DFT results

PBEsol+DMFT predicts that triclinic PdCo2Se4 in P1 (ordered Cm structure) has a Sommerfeld coefficient γ of 12.572 mJ/(mol K²).

PBEsol+DMFT gives a slab model of the (111) surface of In2Ti6N (ca. 10 Å thick, in the ordered crystal's own setting) a Sommerfeld coefficient γ of 44.613 mJ/(mol K²).

PBEsol+DMFT gives Fe3Ir in P63/mmc (-1.5% biaxial strain in the (0001) plane) a Sommerfeld coefficient γ of 15.392 mJ/(mol K²).

PBEsol+DMFT gives cubic ordered Hf0.5Zr0.5Mn2 in F-43m (+1% uniaxial deformation along [110]) a Sommerfeld coefficient γ of 26.640 mJ/(mol K²).

PBEsol+DMFT gives hexagonal CrZrGe in P-62m a Sommerfeld coefficient γ of 44.28 mJ/(mol K²).

PBEsol+DMFT predicts that hexagonal Co2BaSi in P6_3/mmc has a Sommerfeld coefficient γ of 19.152 mJ/(mol K²).

PBEsol+DMFT predicts that TaFeGe in Pnma has a Sommerfeld coefficient γ of 8.403 mJ/(mol K²).

PBEsol+DMFT predicts that the (100) tetragonal InNi8 surface in I4/mmm (7.6 Å thick layer) has a Sommerfeld coefficient γ of 185.58 mJ/(mol K²).

PBEsol+DMFT gives rhombohedral In4Rh2IrBa in R-3m ((11-20) in-plane biaxial strain of +1.5%) a Sommerfeld coefficient γ of 11.040 mJ/(mol K²).

PBEsol+DMFT gives trigonal WNb2 in P-3m1 a Sommerfeld coefficient γ of 7.569 mJ/(mol K²).

PBEsol+DMFT predicts that orthorhombic Co2LaAsN in Cmcm has a Sommerfeld coefficient γ of 27.620 mJ/(mol K²).

PBEsol+DMFT gives tetragonal TiScP2 in P4/mmm a Sommerfeld coefficient γ of 5.272 mJ/(mol K²).

PBEsol+DMFT gives monoclinic Ir3TiSc2 in P2/m a Sommerfeld coefficient γ of 5.706 mJ/(mol K²).

PBEsol+DMFT predicts that TiRuIrIn in F-43m has a Sommerfeld coefficient γ of 0.964 mJ/(mol K²).

PBEsol+DMFT gives cubic Ga4Mn in Im-3m (4 GPa) a Sommerfeld coefficient γ of 17.460 mJ/(mol K²). Experimentally, Ga4Mn (Im-3m) has a Sommerfeld coefficient of 9.15 mJ/(mol K²) (at low temperatures, by relaxation calorimetry, on several crystals glued together).

PBEsol+DMFT predicts that ScRh3 in Pm-3m has a Sommerfeld coefficient γ of 9.512 mJ/(mol K²).

PBEsol+DMFT gives monoclinic HgRh2IrLa2 in C2/m (remark: doubtful: the result may have an error that comes from the set-up or the analysis) a Sommerfeld coefficient γ of 11.976 mJ/(mol K²).

PBEsol+DMFT gives orthorhombic Ni3Ir2CoGeSi5 in Pmm2 a Sommerfeld coefficient γ of 21.86 mJ/(mol K²).

PBEsol+DMFT predicts that the (100) tetragonal RuY2F2 surface in I4/mmm (5.2 Å thick layer) has a Sommerfeld coefficient γ of 5.820 mJ/(mol K²).

PBEsol+DMFT predicts that HfCoGe2 in P4/nmm (+1.5% biaxial strain in the (110) plane) has a Sommerfeld coefficient γ of 6.112 mJ/(mol K²).

PBEsol+DMFT predicts that Ta3MoAsP3 in Amm2 has a Sommerfeld coefficient γ of 9.520 mJ/(mol K²).

PBEsol+DMFT gives C14 Zn2Ti in P6_3/mmc a Sommerfeld coefficient γ of 16.170 mJ/(mol K²).

PBEsol+DMFT predicts that monoclinic VZrTiTe6 in Cm ((001) in-plane biaxial strain of -0.8%) has a Sommerfeld coefficient γ of 50.652 mJ/(mol K²).

PBEsol+DMFT predicts that orthorhombic CoFeSi in Pnma (5 GPa) has a Sommerfeld coefficient γ of 16.533 mJ/(mol K²).

PBEsol+DMFT predicts that the (010) surface of CrRh2 in Cmcm (13.7 Å film) has a Sommerfeld coefficient γ of 22.599 mJ/(mol K²).

PBEsol+DMFT gives a slab model of the (101) surface of Ta2La3N6 (~12 Å thick, outermost Ta replaced by V) a Sommerfeld coefficient γ of 8.42 mJ/(mol K²).

PBEsol+DMFT gives orthorhombic Pt3Rh in Pmmm a Sommerfeld coefficient γ of 21.684 mJ/(mol K²).

PBEsol+DMFT predicts that the (110) surface of Mg2NiAg in Fm-3m (4.5 Å film) has a Sommerfeld coefficient γ of 4.984 mJ/(mol K²).

PBEsol+DMFT gives tetragonal Rh4SrP3 in P4/mmm ([110], [001] shear strain component = +3.6%) a Sommerfeld coefficient γ of 6.440 mJ/(mol K²).

PBEsol+DMFT predicts that tetragonal FeIr8 in I4/mmm has a Sommerfeld coefficient γ of 27.549 mJ/(mol K²).

PBEsol+DMFT predicts that Rh7Co2 in P-31m (remark: not the ground state) has a Sommerfeld coefficient γ of 56.457 mJ/(mol K²).

PBEsol+DMFT gives rhombohedral CuCo9WNb in R3m a Sommerfeld coefficient γ of 111.97 mJ/(mol K²).